Simulation summary

* F5KTc (C2/c): r²SCAN Tc–F nearest-neighbor distance 1.91 Å, K–F nearest-neighbor distance 2.58 Å
* Cs3BiCl6 (C2/c): r2SCAN+rVV10 average volume per atom 35.1 Å³ per atom; vs observed: volume 36.04 Å³/atom (diffraction)
* Chevrel phase LiMo6S8: r²SCAN lightness in the CIE L*a*b* color space 69, a* coordinate in CIELAB color space 2, yellowness (b*) -3, CIELAB chroma 4
* CoHPuSb (P3m1): r²SCAN E_hull 18 meV/atom, atomisation energy per atom 3.76 eV atom⁻¹, ρ_calc 10.2 g/cm^3, formation energy per atom including spin-orbit coupling -0.530 eV atom⁻¹